Calculated properties

According to DFT-r2SCAN, Ba5Ni in Cm, No. 8 has a d(log moment)/d(log volume) of 0.13 and a bulk modulus of elasticity of 10.6 GPa.
According to r²SCAN + SOC, RaZn(CO3)F2 in P63/m has a hole-band spin splitting of 0.00 meV, a valence-band spin-splitting strength αv of 0.00 eV Å, a SOC-induced conduction-band spin splitting of 0.00 meV and a conduction-band spin-splitting coefficient α of 0.00 eV Å.
At the DFT-r2SCAN level, Ca2IrSn8 in P4/mmm shows an atomic volume of 25 A^3/atom.
At the HSE06 + SOC level, holes in MgAl2Te4 in I-4 shows a thermoelectric power (TEP) at 900 K with doping of 1e+18 per cubic centimetre of 695 uV/K, a thermoelectric power (TEP) at 900 K with doping of 1e+19 per cubic centimetre of 496 uV/K, a thermoelectric power (TEP) at 900 K with doping of 1e+20 per cubic centimetre of 302 uV/K and a thermoelectric power (TEP) at 900 K with doping of 1e+21 per cubic centimetre of 128 uV/K.
According to r²SCAN+U, a (001)-oriented CoAl4B2O10 surface in P21/c, No. 14 (outermost layer O, subsurface O and Al, from the bulk band edges) has a surface electron affinity χ of 4.2 eV.
At the r²SCAN+rVV10 level, BeI2 in I41/acd shows a minimum beryllium–iodine bond distance d_min of 2.40 angstrom.
At the r²SCAN+rVV10 level, C4H13N3NiO6V2 in P-1, No. 2 shows an effective mass of holes at an angle of 14° to [101] of 12 mₑ and an effective hole mass at 19 degrees from the direction perpendicular to the a–c plane of 30 mₑ.
According to vdW-DF3-opt2, bowieite (dirhodium trisulfide) has an a of 8.495 angstrom, a unit-cell parameter b of 6.010 angstrom and a lattice parameter c of 6.150 angstrom. Measurements on it find a = 8.462, b = 5.985, c = 6.138 Å (diffraction, on the paper's own axes).
According to vdW-DF, La3Y3Zn3AlGa2 in Imm2 has a near-Fermi-level density of states (DOS, window half-width ≈ 0.4 eV) of 0.803 states/eV per atom.
According to r²SCAN+rVV10, C11H15N5O3S in P21, No. 4 has a 2p-projected electron count per C site in the occupied bands of 2.6, a band center ε_2p − E_VBM of occupied C states of -5.65 eV, a 1s-projected electron count per H site in the occupied bands of 0.6, a band center ε_1s − E_VBM of occupied H states of -5.97 eV, a 2p-projected electron count per O site in the occupied bands of 4.6 and a band center ε_2p − E_VBM of occupied O states of -4.11 eV.
According to DFT-r2SCAN, La3Ru2Ga2 in P21/m, No. 11 has an average Bader charge of La of 1.20 e, an average Bader charge of Ru of -1.18 e and an average Bader charge of Ga of -0.62 e.
At the DFT-r2SCAN level, Sc6ZrSe8 in I4/mmm, No. 139 shows an a of 7.672 angstrom and a lattice parameter c of 10.87 angstrom.
According to r²SCAN + SOC, electrons in C2H5LiS in P21/c has a thermoelectric power (TEP) at 600 K with doping of 1e+18 per cubic centimetre of -582 uV/K, a thermoelectric power (TEP) at 600 K with doping of 1e+19 per cubic centimetre of -384 uV/K, a thermoelectric power (TEP) at 600 K with doping of 1e+20 per cubic centimetre of -197 uV/K and a thermoelectric power (TEP) at 600 K with doping of 1e+21 per cubic centimetre of -58 uV/K.
At the DFT-r2SCAN level, LaMgAu2Zn in I-4m2, No. 119 shows a free-carrier plasma energy without interband screening of 5.42 eV, an unscreened plasma energy (minimum over polarisation directions) of 5.12 eV, a lowest plasmon energy of 10.54 eV, a plasmonic quality factor −ε1/ε2 at 633 nm of 0.64, a solar energy absorption of an opaque layer of 31 % and a daylight transmission at 10 nm thickness of 35 %.
At the DFT-r2SCAN level, SrPd4F12 in Im-3 (remark: has imaginary modes; may be too low, without LO-TO splitting) shows a maximum phonon frequency of 549 1/cm.
At the r²SCAN, with independent particles level, Os2IrAl4 in I4/mmm, No. 139 shows a film extinction coefficient at 365 nm of 1.96 and a refractive index n of the film at 365 nm of 3.59.